At the DFT (r2SCAN) level, Ba5Sr7 in Pmm2 shows an atomization energy per atom of 1.91 eV/atom and a density of 2.92 g cm⁻³.

At the AFQMC level, hexagonal NaCl in P63/mmc shows an atomization energy per atom of 3.285 eV/atom. Experiment gives NaCl (Fm-3m) a cohesive energy of 3.34 eV per atom (with the zero-point energy taken out).

At the DFT (r2SCAN) level, monoclinic La3Sc in C2/m shows an atomization energy per atom of 3.91 eV/atom and a density of 5.70 g cm⁻³.

At the DFT (r2SCAN) level, orthorhombic Ti5VNi4 in Pmma shows an atomization energy per atom of 4.96 eV/atom and a density of 6.34 g cm⁻³.

At the r2SCAN+rVV10 level, rhombohedral Ba4N2BrCl in R-3m shows an atomization energy per atom of 4.24 eV/atom and a density of 5.13 g cm⁻³.

According to DFT (r2SCAN), monoclinic Pa2VF11 in C2/c has an atomization energy per atom of 5.78 eV/atom and a density of 5.43 g cm⁻³.

At the DFT (r2SCAN) level, AgRhF6 in P21/c shows an atomization energy per atom of 3.28 eV/atom and a density of 4.84 g cm⁻³.

According to AFQMC, orthorhombic CaMgC4 in Cmmm has an atomization energy per atom of 5.517 eV/atom.